VPtGa2 [P4/mmm] by PBEsol -> formation energy from the elements -0.35 eV per atom
CaZr2O5 [C2/c], no spin by r2SCAN -> formation energy from the elements -3.54 eV per atom
Hf3Mn2Au [P4/mmm] by r2SCAN -> formation energy from the elements -0.20 eV per atom
Sc3As [Cmcm] by r2SCAN -> formation energy from the elements -0.83 eV per atom
ZnNi2TeO6 [Pnnm] by r2SCAN+U -> formation energy from the elements -1.30 eV per atom
BeCdZn2Se4 [R3m] by SevenNet-0 (machine-learned potential) -> formation energy from the elements -0.66 eV per atom
ordered BaGa1.5Al0.5 [Fmmm] by r2SCAN -> formation energy from the elements -0.51 eV per atom
Y2Ir2Ga [Immm] by r2SCAN -> formation energy from the elements -0.94 eV per atom
BiFeSe [Pbca] by r2SCAN -> formation energy from the elements -0.03 eV per atom
tungsten trioxide (WO3) [I23] by r2SCAN -> formation energy from the elements -2.31 eV per atom [experiment: WO3 (P21/c): formation enthalpy -842.9 kJ/mol]
pyrite-type manganese ditelluride by BEEF-vdW -> formation energy from the elements -0.20 eV per atom [experiment: formation enthalpy -125.6 kJ/mol, or -0.4339 eV/atom]
NiCdC6N6 [Fm-3m] by PBEsol -> formation energy from the elements 0.49 eV per atom